Computed values

compound & symmetry & system & theory & remark & result & observed \\
\hline
Te$_2$Se & No. 194 & - & r²SCAN+rVV10 & - & states at the Fermi level per eV per atom of its element (Te 5s) 0.005; states at the Fermi level per eV per atom of its element (Te 5p) 0.085; states at the Fermi level per eV per atom of its element (Se 4p) 0.077 & - \\
La$_3$AlVSe$_7$ & No. 173 & absolute temperature 600 K & r²SCAN+rVV10 & - & lattice thermal conductivity 0.80 W/(m K); isotopically pure lattice thermal conductivity 0.80 W/(m K); lattice thermal conductivity in 100 nm grains 0.70 W/(m K); lattice thermal diffusivity 0.50 mm²/s; isochoric heat capacity 1.60 MJ/(m³ K); heat capacity weighted anharmonic linewidth percent of frequency 3.0 & - \\
Cs$_3$GdV$_2$O$_8$ & No. 164 & - & r²SCAN & - & Curie Weiss temperature -1.4 K & - \\
Bi$_2$CuTiO$_6$ & No. 14 & - & r²SCAN+U & - & energy of formation -1.79 eV/atom & - \\
Pnnm FeAs2(010) on C2/c Ba2ZnO3(010) & - & - & r²SCAN+rVV10 with HSE06 band edges & - & valence offset (film less substrate) -0.0988 eV; conduction offset (film less substrate) -3.24 eV & - \\
rosiaite-type SrSb$_2$O$_6$ & - & - & r²SCAN & - & energy above hull 0.0 meV/atom; cohesive energy 4.74 eV/atom; density 5.42 g/cm³; formation energy with spin-orbit coupling -2.072 eV/atom & - \\
Cu$_2$Zn$_3$O$_2$(AsO$_4$)$_2$ & No. 2 & - & r²SCAN+U+rVV10 & - & net moment 0.00 μB/atom & - \\
GeIrTe & No. 14 & - & r²SCAN with spin–orbit coupling & The undoped crystal's own electrons and holes change the coefficient by 10 μV/K or more up to 10¹⁸ per cm³ at 900 K, and the second set's often at heavier doping and lower temperature too. Those values hang on the gap, and on giving electrons and holes the same relaxation time. r2SCAN usually makes a gap too narrow. HSE06 gives these bands a gap of 1.32 eV & undoped conductivity over relaxation time (600 K) 0.00083 ×10¹⁸ per Ω m s; undoped conductivity over relaxation time (900 K) 0.039 ×10¹⁸ per Ω m s & - \\
LaTe$_3$ & No. 63 & - & r²SCAN & - & net moment 0.00 μB/atom & - \\
RbNp(PO$_4$)$_2$ & No. 147 & - & HSE & - & calculated band gap 3.13 eV & - \\
Sr$_2$LaPaAs$_4$ & No. 10 & - & r²SCAN+rVV10 & - & mean electron mass 0.50 m_e & - \\
RbCdSbS$_3$ & No. 11 & - & r²SCAN+rVV10 & - & field gradient Vzz (Rb) -2.49 ×10²¹ V/m²; field gradient's asymmetry (Rb) 0.01; quadrupole coupling size (Rb) 8.05 MHz; highest NQR line (Rb) 4.02 MHz; field gradient Vzz (Cd) 5.30 ×10²¹ V/m²; field gradient's asymmetry (Cd) 0.15 & - \\
NiAgCu$_2$ & No. 160 & (11$\bar{2}$0) surface plane, film thickness 5.3 Å & r²SCAN & - & surface energy 1.51 J/m2 & - \\
a-As$_{39}$Ge$_9$Se$_{52}$ & - & - & r²SCAN+rVV10 & a learned potential made the glass & mean Born charge (As) 1.08 e; mean Born charge (Ge) 2.39 e; mean Born charge (Se) -1.22 e & - \\
Li$_2$BaMg(PO$_4$)$_2$ & No. 147 & absolute temperature 600 K & r²SCAN & - & lattice thermal conductivity 1.8 W/(m K); isotopically pure lattice thermal conductivity 1.8 W/(m K); lattice thermal conductivity in 100 nm grains 1.6 W/(m K); lattice thermal diffusivity 0.55 mm²/s; isochoric heat capacity 3.27 MJ/(m³ K); heat capacity weighted anharmonic linewidth percent of frequency 7.6 & - \\
Os6BSi2 & P-62m & - & AM05 & doubtful: it includes the strain energy of another functional's geometry & energy of formation 0.00 eV/atom & - \\
In$_2$O(PO$_4$) & No. 2 & absolute temperature 300 K & r²SCAN & - & frequency below which heat is carried (50%) 52 cm-1; frequency below which heat is carried (90%) 169 cm-1 & - \\
Ti$_2$Mn$_3$Si$_4$ & No. 64 & - & r²SCAN with spin–orbit coupling & - & orbital moments (spins along a, Ti) -0.002 μB; orbital moments (spins along c, Ti) -0.001 μB & - \\
anglesite (PbSO$_4$) & - & (001) surface plane, outermost layer 2 O, subsurface S & r²SCAN & - & outer atoms move out from slab middle (O) 0.00 Å & - \\
Sc$_6$Al$_2$C & No. 225 & - & r²SCAN & - & colour CIELAB (L*) 74; colour CIELAB (a*) 5; colour CIELAB (b*) 1; colour CIELAB (C*) 5 & - \\
CuSiO$_3$ & No. 51 & start: r²SCAN & spin-polarised G0W0 from r²SCAN (with r²SCAN+U's spin-orbit coupling added) & - & band gap by G0W0 from r2SCAN with spin-orbit coupling 4.80 eV; splitting of the conduction edge between the spins by G0W0 from r2SCAN with spin-orbit coupling 0.00 eV; margin from the conduction edge up to the lowest empty d level by G0W0 from r2SCAN with spin-orbit coupling 0.00 eV & - \\
AgPdAuF$_6$ & No. 102 & mobile electrons & r²SCAN with spin–orbit coupling & The undoped crystal's own electrons and holes change the coefficient by 10 μV/K or more up to 10¹⁹ per cm³ at 600 K and up to 10²⁰ at 900 K, and the second set's often at heavier doping and lower temperature too. Those values hang on the gap, and on giving electrons and holes the same relaxation time. r2SCAN usually makes a gap too narrow. HSE06 gives these bands a gap of 1.04 eV & Seebeck coefficient at 600 K (doping 1e+18 per cm³) -359 μV/K; Seebeck coefficient at 600 K (doping 1e+19 per cm³) -394 μV/K; Seebeck coefficient at 600 K (doping 1e+20 per cm³) -298 μV/K; Seebeck coefficient at 600 K (doping 1e+21 per cm³) -116 μV/K & - \\
Be3ZnPo4 & P-43m & - & r²SCAN & - & bulk modulus 48 GPa & - \\
Mg$_6$HgCd$_2$ & No. 189 & - & r²SCAN & - & states at the Fermi level per eV per atom of its element (Hg 5d) 0.008; states at the Fermi level per eV per atom of its element (Cd 4d) 0.003 & - \\
Mo$_3$Si/BAs (110) & - & - & r²SCAN & - & interface energy 2.03 J/m² & - \\
La$_2$MnAlO$_6$ & No. 123 & - & r²SCAN+U & - & nearest neighbours (Al–O) 1.85 Å; nearest neighbours (Mn–O) 1.92 Å; nearest neighbours (La–O) 2.70 Å & - \\
Ba2Bi & I4/mmm & - & PBEsol with spin–orbit coupling & - & phonon energy below which half of the resistivity at 77 K lies 4.8 meV & - \\
Be$_3$SO$_2$ & No. 36 & - & GGA-PBEsol & - & volume 9.0 Å³/atom & - \\
Ba2Gd5Bi2Te5 & I4/mmm & - & r²SCAN & - & shear modulus 27 GPa; Young's modulus 68 GPa & - \\
ScAlO3 perovskite & Pnma & - & revPBE+D3 & - & volume 9.3 Å³/atom & volume = 9.30 Å³/atom (diffraction) \\
BaPbHf$_2$O$_6$ & No. 25 & [001], [010] shear strain component = +2.25% & GGA-PBEsol & - & mean distance to the nearest neighbour 2.174 Å; shortest distance from O to its first shell of neighbours 2.016 Å; longest distance from O to its first shell of neighbours 2.133 Å & - \\
In$_2$TeSe$_2$ & No. 109 & - & r²SCAN+rVV10 shifted to the HSE06 gap & - & calculated onset above band gap 0.04 eV; onset of direct absorption at 10 per μm 3.04 eV; direct absorption at 589 nm 0.00 per μm; efficiency of an ideal solar cell 0.5 μm thick by direct absorption 16.7 % & - \\